Computed values

r2SCAN meta-GGA gives InPtRhZr in I4̄m2, No. 119 an orbital-resolved DOS at E_F for Zr 4d (eV⁻¹ per Zr atom) of 0.19, an orbital-resolved DOS at E_F for Rh 4d (eV⁻¹ per Rh atom) of 0.20, an orbital-resolved DOS at E_F for Pt 5d (eV⁻¹ per Pt atom) of 0.11, an orbital-resolved DOS at E_F for In 5s (eV⁻¹ per In atom) of 0.004 and an orbital-resolved DOS at E_F for In 5p (eV⁻¹ per In atom) of 0.13.

r2SCAN meta-GGA predicts that lithium metasilicate (Li₂SiO₃) in Cmc2₁, No. 36 has a lithium phonon band centre of 417 cm^-1, a silicon phonon band centre of 586 cm^-1 and an oxygen phonon band centre of 504 cm^-1.

r2SCAN+rVV10 gives C13H9BrN2O2 in P21 an n-type DOS effective mass of 5.4 m0, a 300 K effective density of conduction-band states N_C of 3.2e+20 per cm³, an energy difference between the first and second conduction bands of 0.00 eV, an effective mass (holes) of 8.4 m0, a hole density-of-states effective mass of 12 m0 and a N_v at room temperature of 1.1e+21 per cm³.

DD-RSH-CAM predicts that Biᵢ in Mg₄Bi₂O₉ in P3̄c1, No. 165 (remark: further charges may be stable) has an ε(+2/+1) − E_v of 3.34 eV, an E_c − ε(+2/+1) of 0.66 eV, an ε(+1/0) − E_v of 3.96 eV and an E_c − ε(+1/0) of 0.04 eV.

r2SCAN meta-GGA gives Sr2InSnO6 in P21/c a slope of ln(magnetic moment) vs. ln(volume) of 0.05 and an incompressibility K of 131 GPa.

In the lab, Pt3SrP (P4/nmm) shows a Debye temperature of 190 K (tetragonal distorted antiperovskite (antipolar), ceramic, calorimetric, specific heat in 9 T field). r2SCAN meta-GGA gives antiperovskite Pt₃SrP (remark: metallic, and in good metals electrons carry most of the heat) a κ_el at room temperature from the Wiedemann–Franz relation of 4.1 W m⁻¹ K⁻¹, a bulk-to-shear modulus ratio of 2.44, a longitudinal wave velocity of 4.16 km s⁻¹, a transverse sound velocity of 2.14 km s⁻¹, an average speed of sound of 2.40 km s⁻¹, a θ_D of 270 K and a minimal lattice thermal conductivity (k_min) of 0.67 W m⁻¹ K⁻¹.

MACE-MPA-0 (machine-learned potential) predicts that V4InGaC2 in P-6m2 (1 + 1 superlattice) has a Debye temperature from elastic constants of 508.3 K.

In experiments on C12H4Cl4S4 (P21/c), the volume is 14.94 Å³/atom (123 K, diffraction). r2SCAN+D3(BJ) predicts that C₁₂H₄Cl₄S₄ in P2₁/c, No. 14 has a mean atomic volume of 14.6 Å3/atom.

DFT (PBEsol) predicts that Ni₂Y₂CGe₂ in C2/m, No. 12 has an E_form of -0.66 eV/atom.

r2SCAN+rVV10 gives the Mössbauer signal from 121Sb nuclei in Cm₂Sb in I4/mmm, No. 139 a Sb Mössbauer isomer shift with respect to InSb of 1.74 mm/s, a Sb quadrupole coupling constant of 0.21 mm/s, an electric field gradient V_zz at Sb of -0.49 ×10²¹ V/m² and an EFG asymmetry (Sb) of 0.00.

r2SCAN+rVV10 predicts that the (010) surface of GaCuTeS in Cc, No. 9 has a surface energy σ of 0.53 J/m².

r2SCAN+rVV10 predicts that PaIn₂TlSe₄ in P2/m, No. 10 has a 6d-projected electron count per Pa site in the occupied bands of 2.6, a 5f-projected electron count per Pa site in the occupied bands of 1.7, an occupied Pa 5f band center relative to the Fermi level of -1.45 eV, a 4p-projected electron count per Se site in the occupied bands of 4.4 and an occupied Se 4p band center relative to the Fermi level of -3.34 eV.

r2SCAN, quasi-harmonic to first order gives Mo₂Y₂C₃ in C2/m, No. 12 a r²SCAN orientation-averaged coefficient of linear thermal expansion at room temperature of 5.7 10⁻⁶/K, an average linear thermal expansion coefficient from 300 to 1000 K calculated with r2SCAN of 6.77 10⁻⁶/K, a Grüneisen γ (300 K, r²SCAN) of 1.23 and a thermal pressure coefficient αK_T at room temperature calculated with r²SCAN of 2.72 MPa/K.

DFT (PBEsol) gives Zn₂CaO₃ in P6₃mc, No. 186 a single-crystal elastic constant C13 of 87.99 GPa, a single-crystal elastic constant C33 of 164.3 GPa, a single-crystal elastic constant C44 of 12.42 GPa, a Poisson's ratio ν_H in the Hill approximation of 0.405, a longitudinal wave velocity of the polycrystalline aggregate of 5.622 km s⁻¹ and a shear sound speed (polycrystalline) of 2.251 km s⁻¹.

r2SCAN meta-GGA predicts that manganese metasilicate (MnSiO₃) in Pmma, No. 51 (at the lattice parameters of CuSiO₃) has a net magnetic moment μ of 1.00 μB per atom.

r2SCAN meta-GGA gives Pt₃MgB₂ in P6₂22, No. 180 an E_form of -0.45 eV/atom.

r2SCAN meta-GGA predicts that the (101) surface of YVO4 in I41/amd (ending in Y over 2 O) has a Δz of surface Y (positive away from the slab center) of -0.36 Å.

Ziman's formula (on r2SCAN's electron-phonon coupling, with PBEsol's spin-orbit correction) gives B33 HfNi in Cmcm a r2SCAN phonon-limited temperature coefficient of resistivity α at room temperature with any correction for spin-orbit coupling of 0.352 % per K.

r2SCAN+U gives V₄O₇F₅ in P1, No. 1 a conduction-band effective mass at 10° from the c axis of 1.1 m0, an electron effective mass along a direction 11° from [11̄0] of 2.2 m0 and an electron effective mass along a direction 3° from [110] of 12 m0.

vdW-DF3-opt2 predicts that W₄In₆Se₁₇ in P3, No. 143 has a mean atomic volume of 25.0 Å3/atom.

HSE06 hybrid DFT predicts that a random mixed crystal of CuInₓAl₁₋ₓTe₂ (x = 0.25) in I4̄2d, No. 122 has a theoretical band-gap energy of 1.85 eV.

r2SCAN+rVV10 gives KC4O3SF9 in P-1 a theoretical lowest direct bandgap of 6.28 eV.

r2SCAN meta-GGA predicts that the (130) surface of Zn₄CdSe₅ in I4̄, No. 82 has a surface energy σ of 0.55 J/m².

r2SCAN meta-GGA gives Au₂PdBa₈ in C2/m, No. 12 a 5p-projected electron count per Ba site in the occupied bands of 6.0, an occupied Ba 5p band center relative to the Fermi level of -14.52 eV, a 4d-projected electron count per Pd site in the occupied bands of 9.7, an occupied Pd 4d band center relative to the Fermi level of -2.66 eV, a 5d-projected electron count per Au site in the occupied bands of 9.8 and an occupied Au 5d band center relative to the Fermi level of -4.54 eV.

r2SCAN meta-GGA gives V(N)× (site 4 of 6) in AlIn₂N₃ in P3m1, No. 156 (supercell of 36 atoms) a maximum host-atom displacement Δr_max of 0.200 Å.

r2SCAN+rVV10 predicts that Fm-3m SnF3(111) on P42/nmc HfO2(101) has a separation work of 1.13 J/m², a minimum distance across the interface d_min of 2.14 Å and an interfacial dipole of -0.352 eV.

HSE06 + spin-orbit coupling gives InPd₂Zr₂Sb in I4̄2d, No. 122 an undoped Seebeck coefficient α at room temperature (scattering rate ∝ DOS) of -628 uV/K, an undoped Seebeck coefficient α at 600 K (scattering rate ∝ DOS) of -396 uV/K and an undoped Seebeck coefficient α at 900 K (scattering rate ∝ DOS) of -314 uV/K.

r2SCAN meta-GGA predicts that GaAg₆MgBa₂ in R3̄m, No. 166 has an E_form of -0.18 eV/atom.

r2SCAN meta-GGA predicts that PdIrMgSc in P4mm, No. 99 has a CIE L* of 82, a CIELAB a* (+ red, − green) of 0.00, a b* of 17 and a chroma (C*_ab) of 17.

r2SCAN+rVV10 gives AgCuInGaTe4 in I-4 a pressure coefficient of the highest-frequency mode of 6.2 cm-1/GPa, a mode Grüneisen parameter γ(ω_max) of 1.56, a lowest mode Grüneisen parameter γ_i, excluding modes below 50 cm-1 of -0.7 and a modulus of volume elasticity of 51 GPa.

r2SCAN meta-GGA gives B_Si at the CoSi₂(110)/Si(110) interface (0.8·10¹⁴ at./cm²) (remark: another sort of site lies lower; the contact is strongly strained; the reference site may not be converged; an idealized interface; this method failed its lab check) an impurity energy at the interface relative to the Si interior of -0.53 eV and a bulk-to-interface segregation energy ΔE_seg (CoSi₂ bulk reference) of -1.38 eV.

HSE06 + spin-orbit coupling gives the interface of InₓGa₁₋ₓP (x = 0.25) with GaAs on a (001) GaAs₀.₅₆₂₅P₀.₄₃₇₅ substrate a conduction-band offset (GaAs minus In₀.₂₅Ga₀.₇₅P) of -0.212 eV, a valence-band offset (In₀.₂₅Ga₀.₇₅P minus GaAs) of -0.549 eV, a theoretical E_g(In₀.₂₅Ga₀.₇₅P) of 2.16 eV and a theoretical E_g(GaAs) of 1.40 eV.